{"compound": "Al4NiSc2Si2", "system": "(001) surface slab, about 9 Å thick (on the ordered crystal's own axes)", "method": "PBEsol+DMFT", "electronic specific heat coefficient [mJ/(mol K²)]": 13.032}
{"compound": "orthorhombic Pt3Fe", "space_group": "No. 65", "method": "r2SCAN meta-GGA", "E_above_hull [meV/atom]": 79, "cohesive energy Ec [eV atom⁻¹]": 5.65, "electronic DOS g(EF) [per eV per atom]": 0.70, "γ_band [mJ/(mol K²)]": 6.64, "calculated density [g cm⁻³]": 18.07, "formation energy E_f calculated with spin–orbit coupling (SOC) [eV atom⁻¹]": -0.200, "lab value": "Pt3Fe (Pm-3m): formation enthalpy -82.6 kJ/mol; Pt3Fe (isoferroplatinum, Pm-3m): density 18.41 g/cm³ (calculated from X-ray cell)"}
{"compound": "amorphous GeTe (atomic ratio Ge:Te = 14:86)", "method": "r2SCAN+rVV10", "remark": "a learned potential made the glass", "S_vib(300 K) [k_B per atom]": 6.01, "zero-point energy per atom [meV/atom]": 17.9}
{"compound": "Hf3Ni2Si3", "space_group": "Cmcm", "method": "r2SCAN meta-GGA", "E_above_hull [meV/atom]": 0.0, "cohesive energy Ec [eV atom⁻¹]": 6.20, "electronic DOS g(EF) [per eV per atom]": 0.40, "γ_band [mJ/(mol K²)]": 7.60, "calculated density [g cm⁻³]": 10.16, "formation energy E_f calculated with spin–orbit coupling (SOC) [eV atom⁻¹]": -0.904, "lab value": "density 9.97 g/cm³ (orthorhombic, X-ray density, X-ray diffraction)"}
{"compound": "orthorhombic Ag2LaSr", "space_group": "No. 38", "method": "r2SCAN meta-GGA", "E_above_hull [meV/atom]": 33, "cohesive energy Ec [eV atom⁻¹]": 3.11, "electronic DOS g(EF) [per eV per atom]": 0.75, "γ_band [mJ/(mol K²)]": 7.04, "calculated density [g cm⁻³]": 6.15}
{"compound": "tetragonal In2Pd2Sr", "space_group": "No. 139", "method": "r2SCAN meta-GGA", "E_above_hull [meV/atom]": 37, "cohesive energy Ec [eV atom⁻¹]": 3.63, "electronic DOS g(EF) [per eV per atom]": 0.41, "γ_band [mJ/(mol K²)]": 4.90, "calculated density [g cm⁻³]": 7.47}
{"compound": "RbCuC2", "space_group": "P42/mmc", "method": "r2SCAN meta-GGA", "CV at 50 K [J/(mol K)]": 34.8, "CV at 100 K [J/(mol K)]": 52.0, "CV at 200 K [J/(mol K)]": 71.2, "CV at 298 K [J/(mol K)]": 79.6, "CV at 600 K [J/(mol K)]": 89.6, "CV at 1000 K [J/(mol K)]": 94.4}
{"compound": "cubic ZnAg2Mg", "space_group": "No. 225", "method": "r2SCAN meta-GGA", "CV at 50 K [J/(mol K)]": 44.0, "CV at 100 K [J/(mol K)]": 73.2, "CV at 200 K [J/(mol K)]": 91.2, "CV at 298 K [J/(mol K)]": 95.6, "CV at 600 K [J/(mol K)]": 98.8, "CV at 1000 K [J/(mol K)]": 99.2}
{"compound": "rhombohedral RhLaBa", "space_group": "No. 166", "method": "r2SCAN+rVV10", "E_above_hull [meV/atom]": 129, "cohesive energy Ec [eV atom⁻¹]": 4.48, "electronic DOS g(EF) [per eV per atom]": 0.51, "γ_band [mJ/(mol K²)]": 3.57, "calculated density [g cm⁻³]": 5.70}
{"compound": "PtCuAl", "space_group": "C2/m", "method": "r2SCAN meta-GGA", "E_above_hull [meV/atom]": 56, "cohesive energy Ec [eV atom⁻¹]": 5.07, "electronic DOS g(EF) [per eV per atom]": 0.34, "γ_band [mJ/(mol K²)]": 2.37, "calculated density [g cm⁻³]": 11.65, "formation energy E_f calculated with spin–orbit coupling (SOC) [eV atom⁻¹]": -0.666}
{"compound": "tetragonal AuCsC2", "space_group": "No. 123", "method": "r2SCAN meta-GGA", "CV at 50 K [J/(mol K)]": 40.8, "CV at 100 K [J/(mol K)]": 54.8, "CV at 200 K [J/(mol K)]": 71.6, "CV at 298 K [J/(mol K)]": 80.0, "CV at 600 K [J/(mol K)]": 89.6, "CV at 1000 K [J/(mol K)]": 94.4}
{"compound": "tetragonal Au9Ag2Ge", "space_group": "No. 123", "method": "r2SCAN meta-GGA", "E_above_hull [meV/atom]": 60, "cohesive energy Ec [eV atom⁻¹]": 3.35, "electronic DOS g(EF) [per eV per atom]": 0.34, "γ_band [mJ/(mol K²)]": 9.7, "calculated density [g cm⁻³]": 16.24, "formation energy E_f calculated with spin–orbit coupling (SOC) [eV atom⁻¹]": 0.023}
{"compound": "tetragonal Zn4NbZr3", "space_group": "No. 123", "method": "r2SCAN meta-GGA", "E_above_hull [meV/atom]": 87, "cohesive energy Ec [eV atom⁻¹]": 3.90, "electronic DOS g(EF) [per eV per atom]": 0.31, "γ_band [mJ/(mol K²)]": 5.92, "calculated density [g cm⁻³]": 7.34}
{"compound": "hexagonal Al3NiMg2", "space_group": "No. 194", "method": "PBEsol+DMFT", "electronic specific heat coefficient [mJ/(mol K²)]": 5.148}
{"compound": "hexagonal SnAuLa", "space_group": "No. 194", "method": "r2SCAN meta-GGA", "E_above_hull [meV/atom]": 18, "cohesive energy Ec [eV atom⁻¹]": 4.48, "electronic DOS g(EF) [per eV per atom]": 0.23, "γ_band [mJ/(mol K²)]": 1.62, "calculated density [g cm⁻³]": 9.35, "formation energy E_f calculated with spin–orbit coupling (SOC) [eV atom⁻¹]": -0.952}
{"compound": "monoclinic Sn3Pt7", "space_group": "No. 12", "method": "r2SCAN meta-GGA", "E_above_hull [meV/atom]": 78, "cohesive energy Ec [eV atom⁻¹]": 5.31, "electronic DOS g(EF) [per eV per atom]": 0.24, "γ_band [mJ/(mol K²)]": 5.7, "calculated density [g cm⁻³]": 16.88, "formation energy E_f calculated with spin–orbit coupling (SOC) [eV atom⁻¹]": -0.312}